Computed values

Formula; Symmetry; Case; Functional; Result; observed
NbB2; Pmmn; -; PBEsol+DMFT; Sommerfeld parameter γ 4.398 mJ/(mol K²); NbB2 (P6/mmm): Sommerfeld coefficient 2.22 mJ/(mol K²) (roughly, below 10 K, by relaxation calorimetry, on a polycrystal)
LaGa2; P6/mmm, #191; -; r2SCAN meta-GGA; "convex hull distance ΔE_hull 0.0 meV/atom; cohesion energy 4.02 eV/atom; DOS at the Fermi level 0.45 per eV per atom; band value of the electronic specific heat coefficient 3.21 mJ/(mol K²); mass density 6.44 g/cm³"; Sommerfeld coefficient 5.1 mJ/(mol K²) (specific heat)
NbV2Mo2; R-3m, #166; -; r2SCAN meta-GGA; "convex hull distance ΔE_hull 32 meV/atom; cohesion energy 5.50 eV/atom; DOS at the Fermi level 0.76 per eV per atom; band value of the electronic specific heat coefficient 8.95 mJ/(mol K²); mass density 8.50 g/cm³"; -
Cr2B3; Cmcm, #63; -; r2SCAN meta-GGA; "convex hull distance ΔE_hull 12 meV/atom; cohesion energy 5.48 eV/atom; DOS at the Fermi level 0.44 per eV per atom; band value of the electronic specific heat coefficient 5.15 mJ/(mol K²); mass density 5.69 g/cm³"; density 5.6 g/cm³ (theoretical density)
Ba2TiSnO6; Fm-3m, #225; -; r2SCAN meta-GGA; "vib. entropy (50 K) 13 J/(mol K); vib. entropy (100 K) 55 J/(mol K); vib. entropy (200 K) 147 J/(mol K); vib. entropy (298 K) 221 J/(mol K); vib. entropy (600 K) 377 J/(mol K); vib. entropy (1000 K) 500 J/(mol K)"; -
Hf2CoCu; P2_1/m, #11; -; r2SCAN meta-GGA; "convex hull distance ΔE_hull 62 meV/atom; cohesion energy 5.57 eV/atom; DOS at the Fermi level 0.60 per eV per atom; band value of the electronic specific heat coefficient 5.68 mJ/(mol K²); mass density 12.25 g/cm³; ΔE_f with SOC -0.241 eV/atom"; -
MgMo2O4; Fd-3m, #227; -; harmonic phonons (r2SCAN+U, with PBEsol+U's Born charges); "ω_upper/ω_lower of the lowest-lying phonon gap (r2SCAN+U, 1 if none) 1.06; vibrational zero-point energy at the r2SCAN+U level 68.8 meV/atom; S_vib (298 K, r2SCAN+U) 121.1 J/(mol K); harmonic lattice specific heat at T = 298 K at the r²SCAN+U level 131.6 J/(mol K)"; -
Mg8In2Ga3; Cmmm, #65; -; r2SCAN meta-GGA; "convex hull distance ΔE_hull 81 meV/atom; cohesion energy 2.15 eV/atom; DOS at the Fermi level 0.39 per eV per atom; band value of the electronic specific heat coefficient 11.8 mJ/(mol K²); mass density 3.52 g/cm³"; -
Ni12CuGa3; P4/mmm, #123; -; r2SCAN meta-GGA; "convex hull distance ΔE_hull 20 meV/atom; cohesion energy 4.45 eV/atom; DOS at the Fermi level 0.64 per eV per atom; band value of the electronic specific heat coefficient 24.0 mJ/(mol K²); mass density 9.23 g/cm³"; -
Ta2V2Si4As3P; I4mm; -; PBEsol+DMFT; Sommerfeld parameter γ 8.21 mJ/(mol K²); -
Pd3In7; -; -; r2SCAN meta-GGA; "volume change vs. the unreacted elements -6.39 %; formation energy relative to the pure elements -447.7 kJ/mol; decomposition energy (compound minus competing phases) -41.6 kJ/mol"; -
LaZrSn; P4/nmm, #129; -; r2SCAN meta-GGA; "convex hull distance ΔE_hull 19 meV/atom; cohesion energy 4.96 eV/atom; DOS at the Fermi level 0.54 per eV per atom; band value of the electronic specific heat coefficient 3.84 mJ/(mol K²); mass density 6.57 g/cm³; ΔE_f with SOC -0.668 eV/atom"; -
ScZrTi2Sb2; I4mm, #107; -; PBEsol+DMFT; Sommerfeld parameter γ 15.504 mJ/(mol K²); -
Sr5SnSe6; C2/m, #12; -; r2SCAN+rVV10; "vib. entropy (50 K) 71 J/(mol K); vib. entropy (100 K) 204 J/(mol K); vib. entropy (200 K) 386 J/(mol K); vib. entropy (298 K) 502 J/(mol K); vib. entropy (600 K) 708 J/(mol K); vib. entropy (1000 K) 859 J/(mol K)"; -
Be2ScTaO6; R-3, #148; -; r2SCAN, quasi-harmonic to first order, at constant pressure, with the electrons' part, if any; C_P (r²SCAN, T = 300 K) 169 J/(mol K); -
Pd6Pt3Al; P21/m; -; r2SCAN meta-GGA; "convex hull distance ΔE_hull 21 meV/atom; cohesion energy 4.81 eV/atom; DOS at the Fermi level 1.07 per eV per atom; band value of the electronic specific heat coefficient 25.2 mJ/(mol K²); mass density 14.02 g/cm³; ΔE_f with SOC -0.283 eV/atom"; -
Sc3SnB; Pm-3m; -; r2SCAN meta-GGA; "specific heat capacity at 300 K 0.418 J/g·K; electronic contribution to the heat capacity 1.0 J/(mol K)"; -
Mg2Ni3O8; C2/m, #12; -; r2SCAN+U, harmonic; "S_vib (298 K, r2SCAN+U) 172 J/(mol K); minimum phonon frequency over cell-doubling q-points calculated with r2SCAN+U (negative values indicate imaginary modes) 44 cm-1; ω_upper/ω_lower of the lowest-lying phonon gap (r2SCAN+U, 1 if none) 1; highest Γ-point phonon frequency without LO-TO splitting (r2SCAN+U) 698 cm-1; r2SCAN+U most negative phonon frequency (0 if no imaginary modes) 0 cm-1; lowest optical phonon frequency at Γ from r2SCAN+U (negative if imaginary) 244 cm-1"; -
RuCoCuAl; F-43m, #216; (110) face, 4.1 Å film; PBEsol+DMFT; Sommerfeld parameter γ 44.36 mJ/(mol K²); -
YPd2Al3; P6/mmm, #191; -; r2SCAN meta-GGA; "convex hull distance ΔE_hull 0.0 meV/atom; cohesion energy 4.75 eV/atom; DOS at the Fermi level 0.37 per eV per atom; band value of the electronic specific heat coefficient 5.28 mJ/(mol K²); mass density 6.07 g/cm³"; -
Mg3ZrCu4; R-3m, #166; -; r2SCAN meta-GGA; "convex hull distance ΔE_hull 65 meV/atom; cohesion energy 3.38 eV/atom; DOS at the Fermi level 0.40 per eV per atom; band value of the electronic specific heat coefficient 7.60 mJ/(mol K²); mass density 5.51 g/cm³"; -
NbNi2Al; P4/mmm, #123; -; PBEsol+DMFT; Sommerfeld parameter γ 7.860 mJ/(mol K²); NbNi2Al (Heusler, Fm-3m): Sommerfeld coefficient 10.948 mJ/(mol K²)
Ca2MnPd3Ge4; P-4m2, #115; -; r2SCAN meta-GGA; "convex hull distance ΔE_hull 53 meV/atom; cohesion energy 4.15 eV/atom; DOS at the Fermi level 0.43 per eV per atom; band value of the electronic specific heat coefficient 10.1 mJ/(mol K²); mass density 6.56 g/cm³"; -
Ba2LuCu3O7; Pmmm; -; r2SCAN meta-GGA; "convex hull distance ΔE_hull 21 meV/atom; cohesion energy 5.11 eV/atom; DOS at the Fermi level 0.19 per eV per atom; band value of the electronic specific heat coefficient 5.9 mJ/(mol K²); mass density 7.35 g/cm³"; -